{"formula": "SiO2", "sg": "Cc", "measured": "SiO2 (P42/mnm): optical gap 8.75 eV (single crystal, 290 K, optical absorption threshold); SiO2 (amorphous, fused silica): band gap 9.0 eV (298 K)", "xc": "HSE06 hybrid DFT", "theoretical Eg (direct) [eV]": 7.50, "bandgap calculated with spin–orbit coupling (SOC) [eV]": 7.50}